Computed values

DFT-r2SCAN gives monoclinic Zr3Hf3Y4O18 (Cm) (at 2.5 gigapascals) a theoretical band gap of 3.43 eV. DFT-r2SCAN predicts that monoclinic Mo2Sr2O5 (C2/c) has a theoretical band gap of 0.53 eV. DFT-HSE06 predicts that orthorhombic TiMg2NaF8 (Cmmm) has a theoretical band gap of 3.35 eV. DFT-r2SCAN predicts that monoclinic In11AgSr (C2/m) has a theoretical band gap of 0.00 eV. DD-RSH-CAM predicts that orthorhombic SnFI (Pnma) has a theoretical band gap of 3.28 eV. DFT-HSE06 gives monoclinic MoVO5 (Cm) a theoretical band gap of 0.00 eV. Experiment gives MoVO5 (P4/n) a band gap of 1.6 eV (photoacoustic spectroscopy). DFT-HSE06 gives hexagonal La3S5 (P6_3/mcm) a theoretical band gap of 0.00 eV. DFT-r2SCAN gives the (111) surface of vacancy-ordered double perovskite Cs2TeBr6 (Fm-3m) (12.6 Å film) a theoretical band gap of 2.38 eV. Experiment gives bulk Cs2TeBr6 (Fm-3m) an optical gap of 2.68 eV (powder, UV-visible absorption). DFT-HSE06 predicts that triclinic Sn3In4O12 (P1) has a theoretical band gap of 2.75 eV. When Sn3In4O12 (alloy, R-3) is measured, the optical gap is 3.8 eV (film, UV absorption edge). DFT-HSE06 predicts that monoclinic NbGaO4 (C2/m) has a theoretical band gap of 5.12 eV. r2SCAN+SOC predicts that La3Al4Ge2 (C2/m) has a theoretical band gap of 0.00 eV. DFT-HSE06 gives Tl2CeYS4 (P2/m) a theoretical band gap of 2.24 eV. DFT-r2SCAN gives Ti2RhPdGa2 (P-6m2) a theoretical band gap of 0.00 eV. DFT-HSE06 gives triclinic LiPtO5As (P-1) a theoretical band gap of 1.83 eV. r2SCAN0 predicts that rhombohedral ErRbO2 (R-3m) (remark: 4f levels left out) has a theoretical band gap of 6.19 eV. r2SCAN0 gives Cs2MgSn3Se8 (P212121) (on the r2SCAN+rVV10 structure) a theoretical band gap of 3.03 eV. As measured, Cs2MgSn3Se8 (P212121) has a band gap of 1.92 eV (orthorhombic).